{"compound": "Ba₃Ge₂O₄Te₃", "space_group": "#160", "method": "HSE06 hybrid DFT", "computed energy gap [eV]": 2.38, "expt.": "band gap = 2.08 eV (trigonal)"}
{"compound": "AgNO2", "space_group": "Imm2", "system": "sheet, 1 layer", "method": "DFT-LDA", "cleavage energy E_cl [J/m²]": 0.52}
{"compound": "BaNiSn4", "space_group": "Cmcm", "method": "r2SCAN meta-GGA", "ΔE_f [eV/atom]": -0.34}
{"compound": "Sr₂CN₂Cl₂", "space_group": "#12", "method": "r2SCAN meta-GGA", "mass density [g/cm³]": 3.20, "signed distance to the hull of all other phases (positive above) [meV/atom]": -38, "cohesive energy of the solid [eV/atom]": 5.16}
{"compound": "antifluorite Li₂Se", "space_group": "#225", "method": "GW (G0W0@PBE)", "computed direct band gap [eV]": 5.152}
{"compound": "MnLa₂N₃", "space_group": "#71", "method": "r2SCAN meta-GGA", "ΔE_f [eV/atom]": -1.28}
{"compound": "SnBiSrI₄", "space_group": "#166", "method": "r²SCAN+rVV10", "ΔE_f [eV/atom]": -1.03}
{"compound": "Nb₄TiSb₂Te₂", "space_group": "#12", "method": "r²SCAN+rVV10", "mean atomic volume [Å^3/atom]": 21.4}
{"compound": "Ti₂ScAgTe₆", "space_group": "#162", "method": "r²SCAN+rVV10", "compression modulus [GPa]": 43}
{"compound": "Sc₂C", "space_group": "#164", "method": "DFT (PBE)", "average DOS within approximately ±0.2 eV of the Fermi level [states/eV per atom]": 0.902, "mean Fermi velocity ⟨v_F⟩ [10⁵ m/s]": 2.090}
{"compound": "BP", "space_group": "#194", "system": "2D sheet, 2-layer", "method": "DFT-LDA", "cleavage energy E_cl [J/m²]": 0.17}
{"compound": "TlCsF₂", "space_group": "#11", "method": "HSE06 hybrid DFT", "computed energy gap [eV]": 4.70}
{"compound": "Ir₅VSc₂B₂", "space_group": "#127", "method": "r2SCAN meta-GGA", "mean atomic volume [Å^3/atom]": 13.4, "expt.": "volume = 13.45 Å³/atom (diffraction)"}
{"compound": "ordered Na₀.₅Li₁.₅ZrN₂", "space_group": "#156", "method": "r2SCAN meta-GGA", "ΔE_f [eV/atom]": -1.18}
{"compound": "PdCo", "space_group": "#166", "method": "r2SCAN meta-GGA", "mass density [g/cm³]": 10.48, "signed distance to the hull of all other phases (positive above) [meV/atom]": 128, "cohesive energy of the solid [eV/atom]": 4.30, "D(E_F) [per eV per atom]": 1.07}
{"compound": "ZrCdRbF₇", "space_group": "#63", "method": "r2SCAN meta-GGA", "mean atomic volume [Å^3/atom]": 16.1}
{"compound": "delta-SnAu(101̄0) surface", "space_group": "#194", "system": "t_film = 15.0 Å", "method": "PET-OMAD-S (machine-learned potential)", "surface energy σ [J/m²]": 0.66}
{"compound": "YRb₃F₆", "space_group": "#146", "method": "r2SCAN meta-GGA", "mean atomic volume [Å^3/atom]": 21.3, "expt.": "YRb3F6 (I4/mmm): volume = 20.16 Å³/atom (diffraction)"}
{"compound": "Si3P2", "space_group": "C2/m", "system": "temperature: 300", "method": "Boltzmann equation in PET-MAD, on a structure that the potential relaxed and DFT didn't", "direction-averaged lattice thermal conductivity at 300 K from the phonon BTE with a machine-learning interatomic potential [W/m·K]": 31.10, "MLIP-BTE lattice thermal conductivity κ_L in the best-conducting direction at 300 K [W/m·K]": 59.72, "lattice thermal conductivity along the least conductive direction at 300 K (BTE, machine-learned potential) [W/m·K]": 4.67, "ratio of largest to smallest principal lattice thermal conductivity at 300 K from the phonon Boltzmann equation with a machine-learnt potential": 12.79, "average lattice thermal conductivity without isotope scattering at 300 K from the Boltzmann transport equation with a machine-learned interatomic potential [W/m·K]": 31.65, "average phonon broadening relative to mode frequency at 300 K from the BTE with a machine-learning force field [%]": 0.4}
{"compound": "Zn₃Cd₂CaO₆", "space_group": "#156", "method": "PET-OMat-S (machine-learned potential)", "C11 [GPa]": 132.4, "C12 [GPa]": 75.08, "C13 [GPa]": 75.45, "C33 [GPa]": 167.2, "C44 [GPa]": -32.42}
{"compound": "CuIrW₂", "space_group": "#25", "method": "DFT (PBEsol)", "average DOS within approximately ±0.2 eV of the Fermi level [states/eV per atom]": 0.642, "mean Fermi velocity ⟨v_F⟩ [10⁵ m/s]": 4.033, "shear modulus (VRH average) [GPa]": 120.9, "Hill Young's modulus E_H [GPa]": 320.6, "direction-averaged Drude plasma frequency [eV]": 4.977, "ρ × λ (directional average) [10⁻¹⁶ Ω m²]": 9.676}
{"compound": "NiAs-type SnCu", "space_group": "P63/mmc", "system": "+2.4% biaxial strain in the (0001) plane", "method": "DFT (PBEsol)", "basal-plane ρλ [10⁻¹⁶ Ω m²]": 8.561, "product of resistivity and electron mean free path along the c direction [10⁻¹⁶ Ω m²]": 10.12, "strain energy [meV/atom]": 12.30, "average in-plane normal stress (+ tensile, − compressive) [GPa]": 4.353}
{"compound": "ordered Ca₀.₅Sr₀.₅RuO₃", "space_group": "#225", "method": "MACE-MPA-0 (machine-learned potential)", "shear modulus (VRH average) [GPa]": 51.89, "Hill Young's modulus E_H [GPa]": 141.5, "C11 [GPa]": 237.5, "C12 [GPa]": 140.5, "C44 [GPa]": 54.25, "Hill-averaged Poisson ratio": 0.364}
{"compound": "BiSiS₃", "space_group": "#14", "method": "HSE06 with spin-orbit coupling", "computed energy gap [eV]": 1.79}
{"compound": "Th9Fe2As8", "space_group": "R-3m", "method": "DFT (PBE)", "ΔE_f [eV/atom]": -1.17}
{"compound": "ordered Mg₀.₅Cd₀.₅GeAs₂", "space_group": "#82", "method": "TPSS", "computed widest gap in the density of states around E_F [eV]": 0.245, "computed energy gap between occupied and unoccupied states [eV]": 0.245}
{"compound": "CsMn2F5", "space_group": "I422", "method": "r2SCAN meta-GGA", "mass density [g/cm³]": 3.55, "signed distance to the hull of all other phases (positive above) [meV/atom]": 164, "cohesive energy of the solid [eV/atom]": 4.23}
{"compound": "NiLi₂F₄", "space_group": "#139", "method": "r2SCAN meta-GGA", "ΔE_f [eV/atom]": -2.74}
{"compound": "CrGeTe₂", "space_group": "#123", "method": "HSE06 hybrid DFT", "mean atomic volume [Å^3/atom]": 24.8}
{"compound": "KSbP₂O₈", "space_group": "#148", "method": "r²SCAN+rVV10", "mean atomic volume [Å^3/atom]": 13.3}
{"compound": "SnSrTl₂Te₄", "space_group": "#121", "method": "HSE06 hybrid DFT", "ΔE_f [eV/atom]": -0.70}
{"compound": "CeRhPN", "space_group": "P4/nmm", "method": "r2SCAN meta-GGA", "r2SCAN square-wire resistivity ρ (w = 8 nm, T = 300 K) [μΩ·cm]": 42.0}